Calculated properties

At the DFT (r2SCAN) level, Ca2MoO5 [C2] shows a peak center of the strongest Raman line of 818 cm⁻¹, a percent of the area under the Raman spectrum due to the strongest band of 30, a Raman scattering efficiency of the most intense mode of 180 ×10⁻⁹ per cm per sr, a Raman scattering efficiency dS/dΩ summed over all modes of 600 ×10⁻⁹ per cm per sr and an average electronic dielectric constant of 3.54.

At the DFT (r2SCAN) level, Sc5Sb4S [I4/m] shows an incompressibility of 74 GPa.

According to DFT (r2SCAN), Cr2MnZn [P4mm] has a spectral reflectance R(λ) at 450 nm of 50 %, a spectral reflectance R(λ) at 550 nm of 48 %, a spectral reflectance R(λ) at 633 nm of 45 % and a spectral reflectance R(λ) at 650 nm of 45 %.

At the hybrid DFT (HSE06) level, PbCd3S4 [Cm] (lattice fixed to that of PbCd3Se4) shows a wavenumber of the lowest-lying optical phonon at the Brillouin zone centre (negative if imaginary) of 34.42 cm⁻¹.

At the r²SCAN+U+rVV10 level, In2TiCl5 [Cm] shows a nearest-neighbour bond length d(Ti–Cl) of 2.32 angstrom and a nearest-neighbour bond length d(In–Cl) of 2.94 angstrom.

At the AMSET without the carriers' screening of phonons (r²SCAN's bands fitted to HSE06's, with spin-orbit coupling) level, 1T-ZrSe2 (temperature: 900, bands: hse06, carriers: electrons, doping: 19) shows a second-best-axis μ_n at 900 K computed with AMSET of 12 cm²/Vs, a Fröhlich scattering fraction for electrons in the impurity-free crystal at 900 K of 94 %, an electron POP scattering rate at 900 K (undoped crystal) of 319.6 per ps and an AMSET n-type conductivity at 900 K for n = 10¹⁹ cm⁻³ of 16 S/cm.

According to DFT (r2SCAN), Ba3SrTi4O12 [I4mm] has a mean atoms-in-molecules (AIM) basin volume for Ba of 20.3 Å^3, a mean atoms-in-molecules (AIM) basin volume for Sr of 16.0 Å^3, a mean atoms-in-molecules (AIM) basin volume for Ti of 7.0 Å^3 and a mean atoms-in-molecules (AIM) basin volume for O of 12.5 Å^3.

At the DFT (r2SCAN) level, orthorhombic Sc2Mo3O12 shows a highest polar longitudinal optical phonon frequency of 1008 cm⁻¹.

At the r²SCAN and r²SCAN+rVV10 level, BiO(IO3) [Pca21] (remark: signs depend on the cell's orientation) shows a Pockels coefficient r33 of 6.79 pm/V, a Pockels coefficient r13 of 6.66 pm/V, a Pockels coefficient r51 of 4.42 pm/V, a Pockels coefficient r42 of -1.92 pm/V and a Pockels coefficient r23 of -0.72 pm/V.

At the r²SCAN+SOC level, electrons in the conduction band of CaLa4Cu6S10 [P-1] shows a maximum power factor divided by relaxation time at 300 K of 11 ×10¹⁰ W/(m K² s), a maximum power factor divided by relaxation time at 600 K of 17 ×10¹⁰ W/(m K² s) and a maximum power factor divided by relaxation time at 900 K of 20 ×10¹⁰ W/(m K² s).

According to hybrid DFT (HSE06), YPd6Zn5 [Cmmm] (remark: doubtful: it includes the strain energy of another functional's geometry) has an E_form of -0.76 eV/atom.

At the DFT (r2SCAN) level, Er5Co2Te2 [Cmcm] shows an electric field gradient V_zz at Te of -5.57 ×10²¹ V/m² and a Te quadrupolar asymmetry parameter η_Q of 0.99.

According to r²SCAN+rVV10, Na3Ac2NpTe6 [C2/m] has an E_form of -1.54 eV/atom.

According to r²SCAN+rVV10, TiRe (100) (Pm-3m) grown on BaMg2As2 (10-11) (P-3m1), coincidence cell 2 (remark: this method failed a lab check: work of separation) has a work of separation (WoS) of 1.95 J m-2.

At the r²SCAN+rVV10 shifted to the HSE06 gap level, BaYAuTe3 [Cmcm] shows a long-wavelength refractive index of 2.97, a high-frequency dielectric constant of 8.82, a RI at 589 nm of 3.47, an optical birefringence (λ → ∞) of 0.092, a birefringence at a wavelength of 589 nm of 0.116 and a direct absorption edge (α = 1 μm⁻¹) of 1.88 eV.

According to r²SCAN+rVV10, La6GeAs3P2 [C2/m] has a mean atoms-in-molecules (AIM) basin volume for La of 23.1 Å^3, a mean atoms-in-molecules (AIM) basin volume for Ge of 35.9 Å^3, a mean atoms-in-molecules (AIM) basin volume for As of 35.3 Å^3 and a mean atoms-in-molecules (AIM) basin volume for P of 33.6 Å^3.

At the DFT (r2SCAN) level, trigonal Ti2C [R-3m] shows a titanium 3d occupation number per atom of 2.8, a titanium 3d band centre (filled states only, Fermi level at zero) of -2.15 eV, a carbon 2p occupation number per atom of 3.4 and a carbon 2p band centre (filled states only, Fermi level at zero) of -3.67 eV.

At the r²SCAN+rVV10 level, a neutral Sb monovacancy in CdAl4Sb4S [R3m] (under Sb-rich growth conditions, 3a site at x = 0, y = 0, z = 0.95) (remark: ends as Cd on Sb's site beside a vacancy of Cd) shows a defect formation energy of 3.24 eV.

At the hybrid DFT (HSE06) level, a CdSnP2 (100) (I-42d)/CdGeAs2 (100) (I-42d) heterostructure, coincidence cell 3 (remark: not checked against measurements) shows a VBO (CdSnP2 − CdGeAs2) of -0.45 eV and a CBO (CdSnP2 − CdGeAs2) of 0.30 eV.

At the r²SCAN+U shifted to the HSE06 gap level, BiMo2F11 [Ibam] shows a long-wavelength refractive index of 1.72, a high-frequency dielectric constant of 2.96, a RI at 589 nm of 1.75, an optical birefringence (λ → ∞) of 0.019, a birefringence at a wavelength of 589 nm of 0.021 and an Abbe number (ν_d) of 27.

At the r²SCAN+rVV10 level, NiPSe3 [R-3] shows an elastic stiffness C11 of 133 GPa, an elastic stiffness C12 of 34.3 GPa, an elastic stiffness C13 of 9.0 GPa, an elastic stiffness C33 of 31.8 GPa, an elastic stiffness C44 of 7.9 GPa and an elastic stiffness C14 of 0.0 GPa.

According to r²SCAN+SOC, electrons in PdSb2S4 [P21/c] (remark: The undoped crystal's own electrons and holes change the coefficient by 10 μV/K or more up to 10¹⁹ per cm³ at 900 K, and the second set's often at heavier doping and lower temperature too. Those values hang on the gap, and on giving electrons and holes the same relaxation time. r2SCAN usually makes a gap too narrow. HSE06 gives these bands a gap of 1.40 eV) has a Seebeck coefficient S at T = 900 K and doping concentration 1e+18 cm⁻³ of -120 uV/K, a Seebeck coefficient S at T = 900 K and doping concentration 1e+19 cm⁻³ of -520 uV/K, a Seebeck coefficient S at T = 900 K and doping concentration 1e+20 cm⁻³ of -358 uV/K and a Seebeck coefficient S at T = 900 K and doping concentration 1e+21 cm⁻³ of -169 uV/K.

Experiment gives Sb2Te3 (R-3m) a bulk modulus of 40 GPa (equation of state with B' = 4.0). According to HSE06+D3, rhombohedral Sb2Te3 [R-3m] has an incompressibility of 43 GPa.

At the hybrid DFT (HSE06) level, KNa3Ag2Sb2 [Pm] shows a computed band gap of 1.10 eV.